Calculated properties

When CaYSe4 [P4mm] is calculated with r²SCAN, from the Fermi surface, the mean plasma frequency is 4.82 eV. When VMo4SiB2 [I4/mcm] is calculated with r2SCAN, the net spin moment is 0.00 μB per atom. When an ultrathin sheet of SnSSe [P-3m1] (3-layer) is calculated with LDA, the cleaving energy is 0.18 J m⁻². We ran a learned potential, harmonic, on a structure that the potential relaxed and DFT didn't on BeGaReO6 [P2_1] and found that its lowest zone-center optical phonon frequency (MLIP, imaginary shown as negative) is 45 1/cm, its ω_max(Γ) (MLIP, no LO-TO splitting) is 1017 1/cm, its lowest phonon frequency at cell-doubling wavevectors from a machine-learning potential (negative if imaginary) is 25 1/cm, its largest imaginary phonon frequency from a machine-learning potential (given as negative, 0 if none) is 0 1/cm, its upper limit of the phonon spectrum predicted by an ML potential is 1022 1/cm and its mean phonon frequency ⟨ω⟩ (MLIP) is 450 1/cm. We ran r2SCAN on Ti3Ta2N6 [C2/m] and found that its density is 8.46 g/cc, its cohesive energy per atom is 6.93 eV/atom and its N(E_F) is 0.348 per eV per atom. We ran r²SCAN with the coupling to phonons on ScMo2B6 [R-3m] and found that its r2SCAN Sommerfeld coefficient is 5.50 mJ/(mol K²). We ran r²SCAN+rVV10, from the optical spectrum on LuGe2 [Cmcm] and found that its Drude plasma frequency is 5.82 eV. We ran optB88-vdW on ZrNbN2 [P-6m2] and found that its computed electronic band gap is 0.00 eV. We ran r2SCAN on HgZnSSe [Pmm2] and found that its Hill-averaged shear modulus G_H is 20.87 GPa, its E_Hill is 56.31 GPa, its Hill-averaged Poisson ratio is 0.349, its polycrystalline P-wave velocity is 3.732 km/s and its shear sound speed (polycrystalline) is 1.798 km/s. When BiSiF6 [C2/m] is calculated with r²SCAN+rVV10, the formation energy per atom is -2.96 eV/atom. When Li2Hg3 [P4/mbm] is calculated with r²SCAN, from the optical spectrum, the Drude plasma frequency is 6.27 eV. When neutral V_Se (site 5 of 5) in Mo4Se5S3 [Cm] (24-site supercell, all Δμ = 0 relative to the elemental phases) is calculated with PBE+D3(BJ), the defect formation energy is 3.06 eV. When diamond (carbon) is calculated with PET-OMAD-S (machine-learned potential), the V/N is 5.6 Å3/atom. As measured, C (Fd-3m) has a volume of 5.67 Å³/atom (303 K, diffraction). When Ta3HfC4 [I4/mmm] is calculated with PBE, the D(E) averaged from about 0.2 eV below to about 0.2 eV above E_F is 0.282 states/eV per atom. We ran PBEsol on BAlN2 [P3m1] and found that its lowest q = 0 optical phonon frequency ν_opt (minus sign if imaginary) is 301.7 1/cm. When NaZn2GaO4 [I-42m] is calculated with r2SCAN, the density is 4.88 g/cc, the energy relative to competing phases is 34 meV atom⁻¹ and the cohesive energy per atom is 4.09 eV/atom. When K2Li3TlO4 [P-1] is calculated with r2SCAN, the formation energy per atom is -1.55 eV/atom. When ScAuGe [P6_3mc] (at 10 gigapascals) is calculated with PBEsol, the relative volume change is -7.274 %. We ran r²SCAN+rVV10 on AuGaO3 [Pmma] and found that its V/N is 13.0 Å3/atom. When Ga4P3SCl [Pnma] is calculated with r²SCAN+D4, the V/N is 21.5 Å3/atom. We ran r²SCAN+D4 on LiGeI3 [R3m] and found that its formation energy per atom is -0.69 eV/atom. We ran PBE force theorem on Sr2CrRuO6 [R-3] (transition: Curie) and found that its force-theorem Weiss temperature is -638 K. When Er3Au [P4_2/n] is calculated with r2SCAN (remark: 4f moments left out; the magnetic order is undecided), the maximum local moment m_max is 0.05 μ_B, the saturation magnetization is 0.04 T, the abs(P(E_F)) is 10 % and the lowest energy among non-FM spin configurations, referenced to FM is 3 meV per magnetic atom. When Al5GaP6 [P31m] is calculated with PBEsol, the density is 2.647 g/cc, the mean nearest-neighbour distance is 2.363 Å, the lattice parameter a is 6.681 Å, the unit cell dimension c is 6.338 Å and the average distance from the P site to its 4 nearest neighbors is 2.367 Å.